r2SCAN+rVV10 predicts that hexagonal GeSb4Te7 [P-3m1] (+2.4% uniaxial strain along [1-100]) has a lowest zone-center optical phonon frequency (negative if imaginary) of -35.26 cm^-1. a dielectric-dependent hybrid+SOC predicts that YScO3/SrSnO3, strained to KNbO3 (001) has a ΔEv (YScO3 relative to SrSnO3) of 0.777 eV, a computed bandgap of YScO3 of 6.505 eV and a computed bandgap of SrSnO3 of 4.494 eV. r2SCAN+SOC gives Rh2Ni3Co [No. 12] a Co orbital moment for magnetization along [401] of 0.098 μ_B. HSE06 hybrid DFT predicts that barium hypomanganate (Ba3Mn2O8) [No. 166] has a computed minimum direct band gap of 3.54 eV. DFT (PBEsol) gives MoVGe4 [No. 67] (SL with (m, n) = (2, 2)) an average DOS within approximately ±0.4 eV of the Fermi level of 0.373 states/eV per atom, a polycrystalline shear modulus in the Voigt-Reuss-Hill approximation of 128.5 GPa, a modulus of elasticity (Hill average) of 305.7 GPa, an isotropic Poisson ratio (VRH) of 0.190, an isotropic aggregate VP of 6.353 km/s and a polycrystalline transverse sound velocity of 3.932 km/s. HSE06 hybrid DFT predicts that β-cadmium(II) oxalate has a computed minimum direct band gap of 5.21 eV and a computed Eg (with SOC) of 5.12 eV. r2SCAN meta-GGA gives the (01-12) surface of ZnSnF6 [R-3] a valence band maximum below the vacuum level of 10.29 eV. r2SCAN meta-GGA predicts that Rb2CdP2O6 [R-3m] has a hole effective mass in the ab plane of 2.0 mₑ and a c-axis hole mass mh,c of 0.78 mₑ. vdW-DF3-opt1 predicts that Mo3WS8 [No. 187] has a V/N of 17.8 Å^3/atom. r2SCAN+rVV10 gives UTl3Sb3S8 [No. 166] a NN U–S separation of 2.72 Å, a NN Sb–S separation of 2.75 Å and a NN Tl–S separation of 3.16 Å. r2SCAN+rVV10 gives non-crystalline C41N13O7Si39 (mass density 2.547 g cm⁻³) (remark: a learned potential made the glass) a minimum thermal conductivity κ_min at 300 K from the Cahill model of 1.5 W/m-K, a Cahill-Pohl minimum thermal conductivity at high temperature of 2.2 W/m-K, a longitudinal wave velocity of 9.44 km/s and a shear wave velocity of 5.66 km/s. r2SCAN+rVV10 shifted to the HSE06 gap gives GeAs2Te4 [No. 62] a long-wavelength limit of the optical refractive index n∞ of 5.49, a high-frequency dielectric constant ε∞ of 30.1, a real part of the complex refractive index at 589 nm of 4.97, a long-wavelength birefringence of 1.772, a birefringence at 589 nm of 0.994 and an absorption threshold for vertical transitions at α = 1 μm⁻¹ of 1.03 eV. r2SCAN meta-GGA predicts that TaTi4N4 [No. 87] has a V/N of 10.6 Å^3/atom. r2SCAN meta-GGA predicts that CaAl11 [I41/amd] has a modulus of rigidity of 22.7 GPa, an E of 61.9 GPa, a ν of 0.36, a density ρ of 2.57 g cm⁻³, a bulk modulus B of 74.9 GPa and an AU of 0.10. r2SCAN meta-GGA gives Zn3Au2Ba3 [No. 63] a plasma frequency ωp of 2.66 eV, a root-mean-square Fermi velocity of 3.23 ×10⁵ m/s, an interconnect figure of merit ρλ of 25.7 ×10⁻¹⁶ Ω m², a lowest plasma frequency ωp of 1.93 eV, a maximum plasma frequency of 3.04 eV and a resistivity–mean free path product along the best axis of 19.6 ×10⁻¹⁶ Ω m². r2SCAN meta-GGA predicts that Ga5Pd2La4 [No. 10] has an electron occupation of the 4s subshell per gallium atom of 1.2, a band center ε_4s − EF of occupied Ga states of -5.99 eV, an electron occupation of the 4p subshell per gallium atom of 2.0 and a band center ε_4p − EF of occupied Ga states of -2.11 eV. r2SCAN meta-GGA gives MnCo3N [Pm-3m] (remark: metallic, and in good metals electrons carry most of the heat) a bulk modulus divided by modulus of rigidity of 1.82, a longitudinal elastic wave velocity (vl) of 6.99 km/s, a shear sound velocity of 3.94 km/s, an average speed of sound of 4.38 km/s, a characteristic Debye temperature Θ of 596 K and a minimal lattice thermal conductivity (k_min) of 1.7 W/m-K. r2SCAN meta-GGA predicts that Ga4Pd3Sr2Ge [No. 115] has a Sr 4d contribution to N(EF) in states per eV per Sr atom of 0.49, a Pd 4d contribution to N(EF) in states per eV per Pd atom of 0.24, a Ga 4s contribution to N(EF) in states per eV per Ga atom of 0.065, a Ga 4p contribution to N(EF) in states per eV per Ga atom of 0.55, a Ge 4s contribution to N(EF) in states per eV per Ge atom of 0.073 and a Ge 4p contribution to N(EF) in states per eV per Ge atom of 0.25. r2SCAN+U gives Ta2MnZn2O8 [No. 15] a conduction-band density-of-states effective mass of 8.2 mₑ, a CB effective density of states at 300 K of 5.9e+20 per cm³, an energy separation to the next conduction band of the same spin of 0.01 eV, an effective mass of holes of 15 mₑ, a hole density-of-states effective mass of 11 mₑ and an effective density of states at the valence band edge at 300 K of 9.1e+20 per cm³. AM05 predicts that tantalum monoarsenide (TaAs) [No. 109] (ε_[001] = +0.5%, uniaxial) (remark: without LO-TO splitting) has a highest optical phonon frequency at Γ of 260 cm^-1. As measured, unstrained TaAs (non-centrosymmetric body-centred tetragonal, I41md) has a highest zone-centre phonon of 260.9 cm⁻¹ (single crystal, 300 K, polarized Raman scattering). HSE06 hybrid DFT gives CsNaTiBr6 [P312] a computed minimum direct band gap of 2.95 eV and a computed Eg (with SOC) of 2.88 eV. HSE06 hybrid DFT gives the (010) surface of Na2CrF4 [P21/c] (9.4 Å film) a valence band maximum below the vacuum level of 4.39 eV. rVV10 gives PdSiS3 [C2/m] (-1.5% uniaxial strain along [010]) a lowest zone-center optical phonon frequency (negative if imaginary) of 53.43 cm^-1. HSE06 hybrid DFT predicts that a phosphorus substitutional on sulfur in TiBa2S4 [No. 62] (4c position, (x, y, z) = (0.19, 0.25, 0.4)) has a (+3/+2) defect level above the top of the valence band of 0.88 eV, a (+3/+2) defect level below the bottom of the conduction band of 2.07 eV, a (+2/+1) defect level above the top of the valence band of 1.00 eV, a (+2/+1) defect level below the bottom of the conduction band of 1.96 eV, a (+1/-1) defect level above the top of the valence band of 1.47 eV and a (+1/-1) defect level below the bottom of the conduction band of 1.48 eV.